Ca5In2Sn (No. 140), Mössbauer hyperfine parameters of 119Sn; r²SCAN; chemical isomer shift of tin relative to SnO2 or CaSnO3 1.92 mm/s; Sn quadrupole splitting 0.14 mm/s; electric field gradient Vzz at Sn -1.66 ×10²¹ V/m²; asymmetry parameter η of the Sn EFG tensor 0.00
SnS2(0001) with a SrF2(111) overlayer, coincidence cell 2; r2SCAN+rVV10 with HSE06 band edges; valence-band offset (SrF2 minus SnS2) -2.08 eV; conduction-band offset (SrF2 minus SnS2) 4.71 eV
Mg2Hg2ZnTe5 (I-4m2), +2% biaxial strain in the (001) plane, other dimensions held; HSE06; computed band gap 1.18 eV
Sc2Ni2Sn (P4/mbm); r2SCAN with the coupling to phonons; electronic heat capacity coefficient γel (r2SCAN functional) 12.17 mJ/(mol K²)
Cu3Au-type Pd3Sn; r²SCAN; atomic volume 16.1 Å³ per atom; vs measured: volume = 15.61 Å³/atom (diffraction)
La6P4TeSe (No. 12); PBEsol (remark: doubtful: it relaxed to a cell whose proportions differ from the given one's by over 8%); polycrystalline longitudinal elastic wave velocity vl 4.787 km/s; speed of sound (shear waves, polycrystal) 2.722 km/s; ΘD (elastic) 297.7 K
KMgBiCl6 (No. 149); HSE06+BSE; lowest direct exciton binding energy 1.240 eV; lowest dipole-allowed exciton energy 3.810 eV; refractive index at λ = 589 nm from the Bethe–Salpeter equation 1.996
CaAg2PbCl8 (No. 10); r2SCAN+rVV10; Fermi-level DOS including spin-orbit effects 0.35 per eV per atom
Ga2SnBi2 (No. 139); r2SCAN+rVV10; elastic modulus c11 68.6 GPa; elastic modulus c12 49.3 GPa; elastic modulus c13 45.1 GPa; elastic modulus c33 77.6 GPa; elastic modulus c44 9.2 GPa; elastic modulus c66 22.1 GPa
Tl3MnSn2Se6 (No. 12); r2SCAN+rVV10; electric field gradient Vzz at Mn -0.43 ×10²¹ V/m²; asymmetry parameter η of the Mn EFG tensor 0.05; Mn quadrupolar coupling constant CQ (absolute value) 3.46 MHz; highest pure quadrupole resonance frequency of manganese 1.04 MHz; electric field gradient Vzz at Sn 1.22 ×10²¹ V/m²; asymmetry parameter η of the Sn EFG tensor 0.15
Ba3LaYS6 (R-3c); r2SCAN+rVV10; avg. on-site spring constant k of Ba 66 N/m; avg. on-site spring constant k of La 135 N/m; avg. on-site spring constant k of Y 166 N/m; avg. on-site spring constant k of S 85 N/m
VMnS4 (No. 2); r2SCAN+rVV10; volumetric mass density 3.626 g/cm^3; mean NN distance 2.346 angstrom; mean separation ⟨d⟩ between vanadium and its 6 closest neighbors 2.365 angstrom